HSE06 gives the (110) surface of KNa2FeO3 (Pnma) (ending in KFeO over Na4O4, from the bulk band edges) a surface ionization potential of 4.49 eV.
r2SCAN predicts that the (010) surface of MgIn3Sn2 (Cmmm) (14.3 Å film) has an E_vac − EF of 4.21 eV.
r²SCAN with HSE06 band edges gives Si on Al's site in BaSr2AlO4F (I4/mcm) (in the growth that favours it most) (remark: further charges may be stable) a defect formation energy with EF halfway between the VBM and CBM of -0.46 eV.
r2SCAN predicts that the Ti-Cr-Ag compound TiCrAg (P4/nmm) has a mean atomic volume of 15.7 A^3/atom.
HSE06 gives SrLa2S2F4 (I4/mmm) an a-axis lattice constant of 4.054 Å, a cell length c of 19.79 Å, a crystal density of 5.162 g/cm³, a mean nearest-neighbour distance of 2.609 Å, a distance from sulfur to the closest atom in its first coordination shell of 2.916 Å and a maximum first-shell S–neighbour separation r_max of 3.185 Å.
PBEsol predicts that TaVNi6 (Cmmm) (+3% uniaxial strain along [100]) (remark: without LO-TO splitting) has a highest optical phonon frequency at Γ of 282 1/cm.
r²SCAN with hybrid band edges gives an a-Y0.7Hf0.3O1.65/InGaAs2 gate stack (remark: a learned potential made the glass; this method failed its lab check) a ΔEc (Y0.7Hf0.3O1.65 relative to InGaAs2) of 2.789 eV and a ΔEv (barrier for holes) of 2.582 eV.
Measurements on ZnTe (F-43m) find a band gap of 2.26 eV. DD-r²SCANH with spin-orbit coupling predicts that the zinc telluride ZnTe (F-43m) has a theoretical bandgap of 2.20 eV.